{"compound": "orthorhombic Al4 Ba1 O7", "space_group": "Pnma, no. 62", "method": "DFT-r2SCAN", "bulk modulus K [GPa]": 80}
{"compound": "cubic Au3 Se4 Ta1", "space_group": "P-43m, no. 215", "method": "r2SCAN+rVV10", "bulk modulus K [GPa]": 35}
{"compound": "BaCo2F6", "space_group": "P-31m", "method": "r2SCAN+U", "bulk modulus K [GPa]": 69}
{"compound": "Hf3GeN2", "space_group": "P63/mmc", "method": "DFT-r2SCAN", "bulk modulus K [GPa]": 207}
{"compound": "NbSeI", "space_group": "R3m", "method": "r2SCAN+rVV10", "bulk modulus K [GPa]": 46}
{"compound": "trigonal Ba6 Pd1 Pt2", "space_group": "P-31m, no. 162", "method": "r2SCAN+rVV10", "bulk modulus K [GPa]": 15}
{"compound": "orthorhombic Nb1 Pt2", "space_group": "Immm, no. 71", "method": "DFT-r2SCAN", "bulk modulus K [GPa]": 264}
{"compound": "cubic Mg1 N1 Zr3", "space_group": "Pm-3m, no. 221", "method": "DFT-r2SCAN", "bulk modulus K [GPa]": 133}
{"compound": "cubic Li9 N8 Zn7", "space_group": "F-43m, no. 216", "method": "DFT-r2SCAN", "bulk modulus K [GPa]": 121}
{"compound": "trigonal Cd1 Pb2 S2 Se1", "space_group": "P3m1, no. 156", "method": "DFT-PBEsol", "bulk modulus K [GPa]": 64}
{"compound": "orthorhombic CsPbBr3", "space_group": "Pnma", "method": "RPBE", "bulk modulus K [GPa]": 14, "lab value": "bulk modulus = 17.5 GPa (orthorhombic perovskite, 300 K, high-pressure synchrotron powder XRD)"}
{"compound": "monoclinic As1 Ba6 N1 P2", "space_group": "P2_1/c, no. 14", "method": "r2SCAN+rVV10", "bulk modulus K [GPa]": 34}